According to a learned potential, harmonic, on a structure that the potential relaxed and DFT didn't, SrAl2Si2O8 (strontium aluminosilicate) in P2_1 (element: Sr) has an upper-to-lower edge frequency ratio of the lowest phonon band gap (machine-learning potential, 1 if no gap) of 1.11, a zero-point energy from a machine-learned potential of 93.0 meV per atom, a vibrational entropy at 298 K from a machine-learning potential of 203 J/(mol K), a MLIP-predicted mean strontium phonon frequency of 133 cm⁻¹ and a one-dimensional root-mean-square displacement of strontium at 298 K (MLIP) of 0.096 Å. At the PBEsol, harmonic level, Tl2ZnSnSe4 in I-42m shows an ω_upper/ω_lower for the first phonon band gap (PBEsol, 1 if none) of 1.12, a zero-point vibrational energy calculated with PBEsol of 19.4 meV per atom and a harmonic lattice entropy at 298 K from PBEsol phonons of 388.8 J/(mol K). At the a learned potential, harmonic, at constant volume, on a structure that the potential relaxed and DFT didn't level, CsErZnTe3 in Cmcm (element: Cs) shows a constant-volume heat capacity CV at 298 K (MLIP, harmonic approximation) of 146.4 J/(mol K). According to PBEsol, harmonic, PaAu2Al2 in I4/mmm (element: Au) has an ω_upper/ω_lower for the first phonon band gap (PBEsol, 1 if none) of 1.39, a zero-point vibrational energy calculated with PBEsol of 30.2 meV per atom, a harmonic lattice entropy at 298 K from PBEsol phonons of 191.0 J/(mol K), an Au-projected mean phonon frequency from PBEsol of 95 cm⁻¹, an average force constant of the Au atoms from DFT-PBEsol of 147 N/m and a 1D u_rms (Au, 0 K, PBEsol) of 0.0344 Å. According to DFT-PBEsol, m-lanthanum niobate (LaNbO4) (under an applied pressure of 12 GPa) has a lowest optical phonon frequency at Γ (imaginary shown as negative) of 125.3 cm⁻¹, a mean linear expansion coefficient α at 300 K of 5.260 10⁻⁶/K, a macroscopic Grüneisen parameter at 300 K of 1.156, an isobaric heat capacity Cp at T = 300 K of 113.88 J/(mol K) and a standard entropy at 298.15 K of 112.02 J/(mol K). Experiment gives LaNbO4 (monoclinic fergusonite-type, C2/c) at ambient pressure a linear thermal expansion coefficient of 15 10⁻⁶/K (average below the monoclinic-tetragonal transition). At the PBEsol with the coupling to phonons level, LiFeP in P4/nmm shows a Sommerfeld constant γ of 4.14 mJ/(mol K²). Experimentally, it has a Sommerfeld coefficient of 16.08 mJ/(mol K²) (at low temperatures, from the heat capacity above Tc, on a polycrystal). According to a learned potential, quasi-harmonic to first order, at constant pressure, on a structure that the potential relaxed and DFT didn't, K4Li3As7Te7O42 in P3 has a constant-pressure heat capacity at 300 K from a machine-learning potential of 1090 J/(mol K). According to DFT-PBEsol, InBNAs in R3m has a lowest optical phonon frequency at Γ (imaginary shown as negative) of 104.0 cm⁻¹, a mean linear expansion coefficient α at 300 K of 5.552 10⁻⁶/K, a basal-plane linear expansion coefficient α⊥ at 300 K of 5.957 10⁻⁶/K, a linear thermal expansivity along c at 300 K of 4.744 10⁻⁶/K, a macroscopic Grüneisen parameter at 300 K of 0.963 and an isobaric heat capacity Cp at T = 300 K of 74.76 J/(mol K).